- Rb₂LiFeAs₂ (space group Ibam, no. 72): r2SCAN+rVV10 calculated energy gap 0.92 eV
- Fm-3m Au(110) on P-4m2 Ga2AsP(100) [zincblende (110)]: r2SCAN+rVV10 minimum interfacial distance 2.35 Å, interface dipole 0.288 eV
- Ba₃Dy₂P₄S₁₆ (space group Pbcn, no. 60): AM05 atomic volume 24.9 Å3/atom [observed: volume = 24.72 Å³/atom (293 K, diffraction)]
- TiAg₂In (space group Fm3̄m, no. 225): r2SCAN atomic volume 17.9 Å3/atom
- TiNi₄Cu (space group F4̄3m, no. 216): r2SCAN PDOS(EF) of titanium 3d orbitals per eV per atom of Ti 0.41, PDOS(EF) of nickel 3d orbitals per eV per atom of Ni 0.68, PDOS(EF) of copper 3d orbitals per eV per atom of Cu 0.060
- D019 TiCo3 (space group P63/mmc): r2SCAN (remark: doubtful) density of states within about 0.2 eV of the Fermi energy 1.067 states/eV per atom, spin polarization near EF -78.60 %, largest on-site spin moment 1.419 Bohr magnetons
- ScAg₂Au (space group Pmmn, no. 59): r2SCAN reflectance at 450 nm 44 %, reflectance at 550 nm 53 %, reflectance at 633 nm 53 %, reflectance at 650 nm 52 %
- C16H32N4O8S2 (space group P-1): HSE06 calculated energy gap 4.09 eV
- AuIrBr₄ (space group C2/c, no. 15): r2SCAN+rVV10 atomic volume 31.1 Å3/atom
- PdIn₆Ga₂O₈ (space group Fm3̄m, no. 225), p-type carriers: r2SCAN + SOC (remark: The undoped crystal's own electrons and holes change the coefficient by 10 μV/K or more up to 10¹⁸ per cm³ at 900 K, and the second set's often at heavier doping and lower temperature too. Those values hang on the gap, and on giving electrons and holes the same relaxation time. r2SCAN usually makes a gap too narrow. HSE06 gives these bands a gap of 1.86 eV; The holes are so heavy that they may hop rather than move in bands, which the calculation assumes) maximum S²σ/τ at 300 K 32 ×10¹⁰ W/(m K² s), maximum S²σ/τ at 600 K 40 ×10¹⁰ W/(m K² s), maximum S²σ/τ at 900 K 41 ×10¹⁰ W/(m K² s)
- Cu2Au5Ga (space group I4/mmm): r2SCAN EFG tensor eigenvalue Vzz for Cu 2.10 ×10²¹ V/m², (Vxx − Vyy)/Vzz at the Cu site 0.28, Cu quadrupolar coupling constant CQ (absolute value) 11.2 MHz, Cu NQR frequency ν_NQR (highest line) 5.66 MHz
- C₁₇H₁₅NO₄ (space group P1̄, no. 2): r2SCAN+rVV10 EFG tensor eigenvalue Vzz for N -4.94 ×10²¹ V/m², (Vxx − Vyy)/Vzz at the N site 0.60, N quadrupolar coupling constant CQ (absolute value) 2.44 MHz, N NQR frequency ν_NQR (highest line) 2.20 MHz